{"compound": "C", "space_group": "Fd-3m", "system": "+2% biaxial strain in the (001) plane, other dimensions held", "method": "PBE", "theoretical smallest valence-to-conduction band gap at the same k-point [eV]": 5.130, "experiment": "unstrained C (diamond, Fd-3m): smallest direct gap = 7.3 eV"}
{"compound": "In2GaP2As", "space_group": "I-4m2", "method": "PBEsol", "theoretical smallest valence-to-conduction band gap at the same k-point [eV]": 0.380}
{"compound": "InGaSe2", "system": "sheet, two layers, turned 180°, Se over In", "method": "PBE+D3", "theoretical smallest valence-to-conduction band gap at the same k-point [eV]": 1.039}
{"compound": "orthorhombic BaCl2", "space_group": "Pnma", "system": "(001) surface, 4.7 Å film", "method": "PBEsol+D3", "theoretical smallest valence-to-conduction band gap at the same k-point [eV]": 5.792}
{"compound": "anti-K2NiF4-type Ba4As2O", "system": "+2.4% equibiaxial strain in (100)", "method": "PBEsol+D3", "theoretical smallest valence-to-conduction band gap at the same k-point [eV]": 0.747}
{"compound": "MgGeN2", "space_group": "R-3m", "method": "GW (G0W0@PBE)", "theoretical smallest valence-to-conduction band gap at the same k-point [eV]": 4.132, "experiment": "MgGeN2 (Pna21): band gap = 4.28 eV (film, optical transmittance)"}
{"compound": "SnGeSi2O8", "space_group": "Cmm2", "system": "+3.6% uniaxial strain along [100]", "method": "rSCAN", "theoretical smallest valence-to-conduction band gap at the same k-point [eV]": 2.928}
{"compound": "stishovite (SiO2)", "space_group": "P42/mnm", "system": "at 4 GPa", "method": "B3LYP", "theoretical smallest valence-to-conduction band gap at the same k-point [eV]": 8.063, "experiment": "SiO2 (P42/mnm) at ambient pressure: optical gap = 8.75 eV (single crystal, 290 K, optical absorption threshold)"}
{"compound": "SrPbF4", "space_group": "R-3m", "system": "(11-20) surface, 8.3 Å film", "method": "PBEsol", "theoretical smallest valence-to-conduction band gap at the same k-point [eV]": 4.845}
{"compound": "6H-SiC", "system": "+2.4% equibiaxial strain in (11-20)", "method": "PBEsol", "theoretical smallest valence-to-conduction band gap at the same k-point [eV]": 2.866, "experiment": "unstrained SiC (cubic, F-43m): smallest direct gap = 6.0 eV (300 K)"}
{"compound": "BeZnS2", "space_group": "P-4m2", "system": "uniaxially strained by -1.2% along [001]", "method": "HSE06", "theoretical smallest valence-to-conduction band gap at the same k-point [eV]": 4.133}
{"compound": "AlB3N4", "space_group": "P-43m", "system": "[110], [001] shear strain component = +3.38%", "method": "HSE06", "theoretical smallest valence-to-conduction band gap at the same k-point [eV]": 4.760}
{"compound": "WGeO4", "space_group": "Pnna", "method": "HSE06@PBE", "theoretical smallest valence-to-conduction band gap at the same k-point [eV]": 2.359}
{"compound": "c-BN", "method": "GLLB-SC", "theoretical smallest valence-to-conduction band gap at the same k-point [eV]": 11.36, "experiment": "BN (hexagonal (layered), P63/mmc): smallest direct gap = 6.42 eV (film, 300 K, photocurrent excitation spectroscopy)"}
{"compound": "ordered MoS1.5Se0.5", "space_group": "C2/m", "method": "HSE06@PBE", "theoretical smallest valence-to-conduction band gap at the same k-point [eV]": 1.877}
{"compound": "AlAs", "method": "GW (G0W0@PBEsol)", "theoretical smallest valence-to-conduction band gap at the same k-point [eV]": 2.885, "experiment": "smallest direct gap = 2.9 eV (300 K)"}
{"compound": "orthorhombic SiP", "space_group": "Cmc21", "method": "PBEsol+D3", "theoretical smallest valence-to-conduction band gap at the same k-point [eV]": 1.046, "experiment": "band gap = 1.71 eV"}
{"compound": "GaSb", "system": "under 2 GPa pressure", "method": "LDA", "theoretical smallest valence-to-conduction band gap at the same k-point [eV]": 0.201, "experiment": "GaSb (ZnS type, F-43m) at ambient pressure: band gap = 0.7 eV (298 K)"}
{"compound": "GaAl2As2Sb", "space_group": "I-4m2", "method": "WC", "theoretical smallest valence-to-conduction band gap at the same k-point [eV]": 0.848}
{"compound": "Sr2ZnN2", "space_group": "I4/mmm", "method": "GLLB-SC", "theoretical smallest valence-to-conduction band gap at the same k-point [eV]": 2.349}
{"compound": "rutile SnO2", "space_group": "P42/mnm", "system": "+1% uniaxial deformation along [001], cell otherwise fixed", "method": "HSE06@PBE", "theoretical smallest valence-to-conduction band gap at the same k-point [eV]": 2.575, "experiment": "SnO2 (P42/mnm): band gap = 3.6 eV (n-type)"}
{"compound": "theta-Al2O3", "method": "r²SCAN", "theoretical smallest valence-to-conduction band gap at the same k-point [eV]": 5.781, "experiment": "Al2O3 (hR10, R-3c): band gap = 8.7 eV (ceramic, >99% purity)"}
{"compound": "ordered Si0.5Ge0.5", "space_group": "P-6m2", "method": "GW (G0W0@PBE)", "theoretical smallest valence-to-conduction band gap at the same k-point [eV]": 1.107}
{"compound": "cubic WO3", "system": "uniaxially strained by -0.5% along [110]", "method": "PBE", "theoretical smallest valence-to-conduction band gap at the same k-point [eV]": 1.709, "experiment": "unstrained WO3 (P21/c): smallest direct gap = 3.5 eV (direct optical gap, photoelectrochemical)"}
{"compound": "β-NaS", "method": "PBE+D3(BJ)", "theoretical smallest valence-to-conduction band gap at the same k-point [eV]": 1.260}
{"compound": "matlockite-type SrFI", "method": "HSE06", "theoretical smallest valence-to-conduction band gap at the same k-point [eV]": 5.543}
{"compound": "Sc2TiSiO7", "space_group": "Cm", "method": "HSE06", "theoretical smallest valence-to-conduction band gap at the same k-point [eV]": 6.009}
{"compound": "ordered In0.5Ga0.5N", "space_group": "R3m", "system": "uniaxially strained by -1.5% along [0001]", "method": "PBEsol", "theoretical smallest valence-to-conduction band gap at the same k-point [eV]": 0.255, "experiment": "In0.5Ga0.5N (alloy, wurtzite, P63mc): band gap = 1.75 eV (film, 295 K, optical absorption)"}
{"compound": "KH", "space_group": "Fm-3m", "method": "GW (G0W0@PBE)", "theoretical smallest valence-to-conduction band gap at the same k-point [eV]": 6.094}
{"compound": "MgGeO2", "space_group": "P4mm", "method": "LDA", "theoretical smallest valence-to-conduction band gap at the same k-point [eV]": 2.090}
{"compound": "2H-WS2", "system": "ultrathin sheet, 4-layer", "method": "vdW-DF-cx", "theoretical smallest valence-to-conduction band gap at the same k-point [eV]": 1.820, "experiment": "bulk WS2 (P63/mmc): smallest direct gap = 1.97 eV (spectroscopic ellipsometry)"}
{"compound": "zinc-blende ZnS", "system": "uniaxially strained by -1.5% along [111]", "method": "PW91", "theoretical smallest valence-to-conduction band gap at the same k-point [eV]": 2.160, "experiment": "unstrained ZnS (zincblende, F-43m): band gap = 3.54 eV (300 K, direct)"}